sodium zinc phosphate [No. 82] | r2SCAN | formation enthalpy: -2.27 eV per atom
Ca3O12Sn4Sr [No. 6] | r2SCAN | bulk modulus: 165 GPa
ErKO2 [No. 166], valence-band holes | HSE06 | Seebeck coefficient at room temperature and a carrier concentration of 1e+18 cm⁻³: 685 uV/K | Seebeck coefficient at room temperature and a carrier concentration of 1e+19 cm⁻³: 488 uV/K | Seebeck coefficient at room temperature and a carrier concentration of 1e+20 cm⁻³: 298 uV/K | Seebeck coefficient at room temperature and a carrier concentration of 1e+21 cm⁻³: 153 uV/K
tetradymite-type Sb2Te2Se [R-3m] | r²SCAN+rVV10 | volume: 31.1 Å3/atom [measured: volume = 30.32 Å³/atom (302 K, diffraction)]
GeLa3Pd5 [No. 74] | r2SCAN | mean atoms-in-molecules (AIM) basin volume for La: 21.4 Å^3 | mean atoms-in-molecules (AIM) basin volume for Pd: 22.4 Å^3 | mean atoms-in-molecules (AIM) basin volume for Ge: 16.2 Å^3
iridium monoboride [No. 62], (010) slab, thickness t = 7.7 Å | HSEsol | D(E) averaged from about 0.4 eV below to about 0.4 eV above E_F: 0.164 states/eV per atom
RbFeF4 [Pmmn] | r²SCAN+U | E_hull: 0.0 meV atom⁻¹ | calculated density: 3.94 g/cm3
As3Be2Ge2P [No. 5] | r2SCAN | stiffness coefficient c46: -0.1 GPa
lutetium oxybromide, two-dimensional crystal, bilayer, parallel stacking, Br over Lu | r²SCAN+D4 | interlayer binding energy of the bilayer: 0.171 J/m2
ordered Mg0.75Hg0.25Se [No. 215], selenium interstitial | r²SCAN+rVV10 with HSE06 band edges | ε(+2/+1) − E_v: 0.39 eV | E_c − ε(+2/+1): 1.95 eV | ε(+1/0) − E_v: 0.53 eV | E_c − ε(+1/0): 1.80 eV
Ni7Sb3 [No. 12] | r2SCAN | N(E_F): 0.64 per eV per atom
GdAgGe [P-62m], (10-10) surface, ending in half a plane of Ag over GdAgGe | r2SCAN | workfunction: 3.78 eV
F4In2Sn [No. 139] | G0W0+BSE | reflectivity R(λ = 589 nm): 24.56 % | n at 589 nm: 2.965
Mg5Pt [No. 189] | r2SCAN | stiffness coefficient c11: 87.2 GPa | stiffness coefficient c12: 55.5 GPa | stiffness coefficient c13: 39.5 GPa | stiffness coefficient c33: 135 GPa | stiffness coefficient c44: 34.2 GPa
AgAuZr2 [No. 123], with the lattice vectors of Zr2AuZn | r2SCAN | bulk resistivity × MFP, basal plane: 5.646 10⁻¹⁶ Ω m² | bulk resistivity × MFP, c direction: 8.669 10⁻¹⁶ Ω m²
Ca2O3Ra [No. 164] | HSE06 | computed bandgap energy: 3.67 eV
CdIn4P4Se [R3m] | HSE06 + SOC | intrinsic σ/τ at 900 K: 0.0021 ×10¹⁸ per Ω m s
BIrNi [No. 216] | r2SCAN | plasma frequency ω_p: 7.84 eV | v_F,rms: 6.57 ×10⁵ m/s | bulk resistivity × electron mean free path: 5.69 ×10⁻¹⁶ Ω m²
PbSe4Tl2Zr [No. 15], valence-band holes | r²SCAN + SOC (remark: The undoped crystal's own electrons and holes change the coefficient by 10 μV/K or more up to 10¹⁸ per cm³ at 900 K, and the second set's often at heavier doping and lower temperature too. Those values hang on the gap, and on giving electrons and holes the same relaxation time. r2SCAN usually makes a gap too narrow. HSE06 gives these bands a gap of 0.82 eV) | peak relaxation-time-normalized power factor at room temperature: 3.3 ×10¹⁰ W/(m K² s) | peak relaxation-time-normalized power factor at 600 K: 8.4 ×10¹⁰ W/(m K² s) | peak relaxation-time-normalized power factor at 900 K: 15 ×10¹⁰ W/(m K² s)
Ca3SSe2 [No. 164], 600 K | r²SCAN+rVV10 | median mean free path of heat carriers: 15 nm | median v_g (heat carriers): 2.6 km s⁻¹ | τ_median of heat-conducting phonons: 5.9 ps
(C2H6)(CH4)(HCl)2(PCl2F) [No. 1] | HSE06 | computed direct band gap: 6.06 eV
PbS4Tm2 [No. 62], (001) slab | r2SCAN | surface energy per unit area: 0.49 J/m2
Fe5Ge3O12 [No. 43] | r²SCAN+U | formation enthalpy: -1.73 eV per atom
AlCoRuTi [No. 216] | r2SCAN | volume: 12.9 Å3/atom
TaHf2SSe5 [Cm] | MS-PBEl | D(E) averaged from about 0.2 eV below to about 0.2 eV above E_F: 0.320 states/eV per atom
Cl5CoFSn [No. 1] | HSE06 | conduction-band effective mass: 0.71 m₀
AlGa2InO6 [No. 15] | r2SCAN | mean vibrational wavenumber of the In sublattice: 183 cm^-1 | mean vibrational wavenumber of the Ga sublattice: 253 cm^-1 | mean vibrational wavenumber of the Al sublattice: 386 cm^-1 | mean vibrational wavenumber of the O sublattice: 487 cm^-1
Nb6CuGa [Pm-3] | r2SCAN | niobium 4d density of states at the Fermi energy per eV per niobium atom: 1.39 | copper 3d density of states at the Fermi energy per eV per copper atom: 0.35 | gallium 4s density of states at the Fermi energy per eV per gallium atom: 0.039 | gallium 4p density of states at the Fermi energy per eV per gallium atom: 0.38
InO6SbV [No. 15] | r²SCAN+U | b-axis hole mass m_h,b: 4.9 m₀ | hole eff. mass (18° from c): 5.0 m₀ | hole effective mass at 18° from the normal to the bc plane: 10 m₀
BiLa4S2Se [No. 10] | r²SCAN+rVV10 | computed bandgap energy: 0.00 eV
Ag2HgS4Sn [No. 121], (110) slab, outermost layer half a layer of Ag, subsurface S | r²SCAN+rVV10 | scalar surface stress ½ Tr f (positive if tensile): 0.4 N/m
Nb5Si3(110) on a rhombohedral GeTe(11-20) substrate | r²SCAN+rVV10 (remark: this method failed a lab check: work of separation) | ideal work of separation: 2.65 J/m2